Computed values

formula, symmetry, case, method, remark, volume [Å³ per atom], experiment
Y6Mg23Se, "Fm-3m, #225", -, r2SCAN, -, 24, -
BaSrCaFeO5, "Imm2, #44", -, PET-OMat-S (machine-learned potential), -, 15, -
LaPt2CuGa, "I-4m2, #119", -, r2SCAN, -, 19, -
In2Al2PSb3, "Pmm2, #25", -, MS1, -, 30, -
In3Zn, "Pm-3m, #221", -, TM, -, 22, -
NiRh2Te4, "Fd-3m, #227", -, r2SCAN, -, 23, -
Cs4RbCuO2S, P4/mmm, -, PBEsol, -, 33, -
β-MoSi2, "P6_422, #181", -, PBEsol, -, 13, MoSi2 (I4/mmm): volume 13.42 Å³/atom (diffraction)
Mn3NF3, "Pm-3m, #221", -, r2SCAN+U, -, 12, -
Mo2O4(PO4), "P2_12_12_1, #19", -, r2SCAN+U, -, 14, -
Fe2TcO5, "C2/c, #15", -, r2SCAN+U, -, 11, -
Co2Cu5Ni5, "C2/m, #12", -, PBEsol, -, 11, -
Rb3Y2HfS6, C2/m, -, r2SCAN+rVV10, -, 25, -
Au2F5, "C2/c, #15", -, r2SCAN, -, 16, -
Rb3Tl3Cl2Br4, Cm, -, r2SCAN, -, 38, -
MnZr2S4, "Cm, #8", -, r2SCAN, -, 21, -
Ti5Co6Ni, "Immm, #71", -, PBEsol, -, 12, -
KCoHfS3, "P2_1/m, #11", -, r2SCAN, -, 22, -
Li3TaSSe3, "R3m, #160", -, PBEsol, -, 29, -
LaGaTe2, "P2_1/m, #11", -, r2SCANh, -, 30, -
Eu2Os2Si2B, "C2/m, #12", -, r2SCAN, -, 19, -
PbFCl-type GdOCl, -, uniaxial [001] strain of -3%, GAM, -, 18, -
Pt2S3Te, "P-1, #2", at a pressure of 1 GPa, r2SCAN, doubtful: it relaxed to a cell whose proportions differ from the given one's by over 8%, 21, -
fluorite AmO2, -, (001) in-plane biaxial strain of +1.5%, PBEsol, -, 13, unstrained AmO2 (Fm-3m): volume 12.95 Å³/atom (diffraction)
Al3Sn, "Pm-3m, #221", -, r2SCAN, -, 19, -
BaPt2Ga, "R-3m, #166", -, r2SCAN, -, 24, -
MgZn4S3Se2, "R3m, #160", uniaxial [1-100] strain of +1.2%, r2SCAN, -, 22, -
CaCr2O5, "P2_1/m, #11", -, r2SCAN, not the ground state; doubtful: this method may have relaxed the cell to another structure than the given one, 12, -
MgSO4, "Pnma, #62", -, r2SCAN, -, 12, "volume 11.30 Å³/atom (4 K, diffraction)"
Ti6Ga2C, "P4/mmm, #123", -, r2SCAN, -, 15, -
ZrPdSi, "P6_3mc, #186", -, MS0, -, 17, -
CuInTe2, I-42d, -, HSE06, -, 31, volume 29.33 Å³/atom (diffraction)